With PET-OMAD-S (machine-learned potential), we obtain for TiAl3 (P63/mmc) a lowest optical phonon at the zone centre (negative if imaginary) of 94.25 cm⁻¹, a mean linear thermal expansion coefficient at 300 K of 7.770 10⁻⁶/K, a thermal expansion coefficient across the c axis at 300 K of 8.289 10⁻⁶/K, a thermal expansion coefficient along the c axis at 300 K of 6.730 10⁻⁶/K, a mean Grüneisen parameter at 300 K of 0.937 and a heat capacity at constant pressure at 300 K of 88.76 J/(mol K). In the lab, TiAl3 (I4/mmm) shows a linear thermal expansion coefficient of 14 10⁻⁶/K. In the lab, TiAl3 (I4/mmm) shows a heat capacity of 90.48 J/(mol K) (powder, 298.15 K, adiabatic calorimetry). With r2SCAN, we obtain for ScPtSi (P-62m) an energy above hull of 54 meV/atom, a cohesive energy of 6.01 eV/atom, a states at Fermi level of 0.39 per eV per atom, an unenhanced Sommerfeld coefficient of 2.76 mJ/(mol K²), a density of 9.16 g/cm³ and a formation energy with spin-orbit coupling of -1.210 eV/atom.